First-principles data

At the r²SCAN with spin-orbit coupling level, SiSrTe4Zn (space group I222, #23) shows an E_g (r2SCAN+SOC) of 0.61 eV.
According to r²SCAN with spin-orbit coupling, AgCaP (space group Pnma, #62) has an E_g (r2SCAN+SOC) of 0.58 eV.
According to r²SCAN with spin-orbit coupling, H6Na2Pt (space group Fm-3m, #225) has an E_g (r2SCAN+SOC) of 3.83 eV.
According to r²SCAN with spin-orbit coupling, Na2O3PbSn (space group R3, #146) has an E_g (r2SCAN+SOC) of 1.93 eV.
According to r²SCAN with spin-orbit coupling, CuInSnTe4 (space group I-4, #82) has an E_g (r2SCAN+SOC) of 0.00 eV.
At the r²SCAN with spin-orbit coupling level, LuBr3 (space group R-3) shows an E_g (r2SCAN+SOC) of 4.23 eV.
According to r²SCAN with spin-orbit coupling, BiClTe (space group P6_3mc, #186) has an E_g (r2SCAN+SOC) of 0.64 eV. Experimentally, it has a band gap of 0.7 eV (polar hexagonal layered, optical spectroscopy).